DFT results

Within r2SCAN, Bi2Sn7Pt3 (P3m1) is found to have a calculated density of 10.05 g/cc, an energy relative to the most stable decomposition products of 49 meV per atom, a cohesive energy of 3.98 eV atom⁻¹ and a density of states at the Fermi energy of 0.46 per eV per atom.

GaI3Cl6 (R-3) was studied in HSE06, where its calculated minimum direct energy gap equals 2.74 eV.

Within r2SCAN, ZnCaSi5As (P-3m1) is found to have a net magnetization of 0.00 Bohr magnetons per atom.

Within r²SCAN+U+rVV10, WHICl (P21/m) is found to have a calculated density of 5.75 g/cc and an energy relative to the most stable decomposition products of 163 meV per atom.

Within r²SCAN+rVV10, VUO5 (Pma2) is found to have an average volume per atom of 13.1 Å³/atom. In the lab, VUO5 (Pbcm) shows a volume of 13.12 Å³/atom (diffraction).

PdHg4 (Im-3m) was studied in r2SCAN, where its room-temperature resistivity equals 25.9 μΩ cm.

Within r²SCAN, for the best-conducting or the mean polarisation, AlMg6ScB4 (P-6m2) is found to have a lowest plasmon energy (best-conducting or mean polarization) of 6.81 eV.

Within rVV10, a sheet of AlGa2N3 (Fmm2) (1 layer) is found to have a cleaving energy of 0.45 J m⁻².

Within r2SCAN, Ta4MgH6 (R-3m) is found to have a calculated density of 11.48 g/cc, an energy relative to the most stable decomposition products of 202 meV per atom, a cohesive energy of 4.34 eV atom⁻¹ and a density of states at the Fermi energy of 0.28 per eV per atom.

ZrVCSi (P4/mmm) was studied in LDA (VWN), where its density of states within about 0.2 eV of the Fermi energy equals 0.584 states/eV per atom and its ⟨v_F⟩ equals 3.159 10⁵ m/s.

FeAgSe2 (R3m) was studied in r²SCAN+rVV10, where its calculated density equals 5.62 g/cc and its cohesive energy equals 3.55 eV atom⁻¹.

Within phonons alone in r²SCAN, at 300 K, Nb2Be3B (P-6m2) is found to have an electronic mean free path ℓ at T = 300 K calculated with r²SCAN of 8.7 nm.

Cs2IrBr6 (Fm-3m) was studied in HSE06, where its calculated minimum direct energy gap equals 1.31 eV.

KLu2Au3 (P4/mmm) was studied in phonons alone in PBEsol, at 300 K, where its electron mean free path at 300 K equals 5.9 nm.

Within PET-OMAD-S (machine-learned potential), Al2GaNAs2 (I-4m2) is found to have a frequency of the lowest Γ-point optical mode (negative values denote imaginary frequencies) of 74.75 cm^-1.

Within optB88-vdW, InAl2N3 (P-3m1) is found to have a calculated E_g of 2.10 eV.

Within r²SCAN+rVV10, GaHgTl2Te5 (Imm2) is found to have a formation enthalpy of -0.23 eV atom⁻¹.

CrCsF3 (P4/mbm) was studied in r²SCAN+U, where its formation enthalpy equals -2.87 eV atom⁻¹.

Within a learned potential, on a structure that the potential relaxed and DFT didn't, NbCaKS4 (Pnma) is found to have a volume of the MLFF-optimized structure without DFT optimization of 28.46 Å³/atom, a ΔE_f with both energy and relaxation from an ML potential instead of DFT of -1.487 eV atom⁻¹ and a MLP-predicted formation energy with respect to competing phases for a structure relaxed by the MLP only, without DFT of 111 meV per atom.

β-sodium azide (uniaxial strain ∥ [11-20]: +1%) was studied in PBEsol (remark: without LO-TO splitting), where its maximum zone-center phonon frequency (no LO-TO splitting) equals 2248 cm^-1.

MnBr2 (P-1) (transition: Curie) was studied in r²SCAN+U+rVV10 fit to orders, Monte Carlo, where its Curie point from a fit to magnetic orderings equals 42 K.

Within RPBE+D3, Te substituting for Sb in wurtzite GaSb (P63mc) (25% Te) is found to have a calculated highest occupied to lowest unoccupied eigenvalue gap of 0.000 eV.

NpNa4O5 (I4/m) was studied in r2SCAN, where its site magnetic moment (max.) equals 0.99 μB, its saturation magnetic polarisation J_s equals 0.00 T and its energy of the lowest non-ferromagnetic order relative to the ferromagnetic state equals -3 meV per magnetic atom.

LaRu2 (Fd-3m) (on the lattice of LaAl2) was studied in PBE, where its density of states within about 0.2 eV of the Fermi energy equals 1.730 states/eV per atom.

Within r2SCAN, B2 cobalt aluminide (Pm-3m) (uniaxial strain ∥ [110]: +1.5%) is found to have an average volume per atom of 11.4 Å³/atom.

bismuth telluroiodide (BiTeI) (P3m1) was studied in r²SCAN+D4, where its formation enthalpy equals -0.41 eV atom⁻¹. As measured, BiTeI (P3m1) has a formation enthalpy of -82.58 kJ/mol (298 K, EMF data of Aliev and Babanly 2008).

GaAs (dopant: Zn, doping density: 10^17/cm³, growth: 800 °C at anion share 0) was studied in r²SCAN (remark: an upper limit), where its log10 of the compensating charge density in e/cm³ equals 12.

hexagonal zinc sulfide (+2.4% axial strain along [0001] at fixed cross-section) was studied in LDA, where its elastic strain energy equals 5.069 meV per atom and its longitudinal stress in uniaxial tension (+) or compression (−) equals 3.567 GPa.

Pt3Sn-coated rhenium (0001) at 250 °C under a strain of +2% was studied in RPBE harmonic vibrations, where its CO–metal stretching vibration frequency in the atop geometry equals 421 cm^-1 and its wavenumber of the C–O stretching vibration of CO adsorbed atop equals 2047 cm^-1.

Within r2SCAN, PbTl2Pd9 (P4/mmm) is found to have an average volume per atom of 16.7 Å³/atom.

Within r2SCAN, GaCoRh2 (Fm-3m) is found to have a calculated density of 10.60 g/cc, an energy relative to the most stable decomposition products of 17 meV per atom and a cohesive energy of 4.98 eV atom⁻¹.

LiNaS (Imm2) was studied in PBEsol, where its ω_max(Γ) of the simulation cell equals 328.2 cm^-1 and its mixing energy relative to Li2S and Na2S in the Fm-3m structure equals 74.52 meV per atom.